Simulation summary

Ag2CdSnBr6 (R3, No. 146), at the lattice parameters of Na2CdSnBr6 / GW (G₀W₀@r2SCAN) / calculated Eg^dir: 3.776 eV
NaAlS2 (C2/c, No. 15), at the lattice parameters of InAlS2 / GGA-PBEsol / lowest optical phonon frequency at Γ (imaginary shown as negative): 65.93 cm-1
Ba4Mn3ZrO12 (R-3m) / HSE / calculated min. direct gap: 3.90 eV
C9H5ClN2OS (P-1, No. 2) / r2SCAN+rVV10 / calculated band-gap energy: 3.5 eV
Y2InS (R3m, No. 160) / r2SCAN+rVV10 / formation energy per atom: -1.4 eV atom⁻¹
antiperovskite Ba3SnO (Pm-3m), +3% uniaxial strain along [001] / GGA-PBEsol / average volume per atom: 32 Å³ per atom [observed: unstrained Ba3SnO (Pm-3m): volume = 32.34 Å³/atom (diffraction)]
Ti2CuAl5 (P4/mmm, No. 123) / r²SCAN / electronic density of states near the Fermi level (within about 0.2 eV): 0.866 states/eV per atom
Ba16HgPt7O24 (Amm2, No. 38) / HSE / net magnetic moment μ: 0.0 Bohr magnetons per atom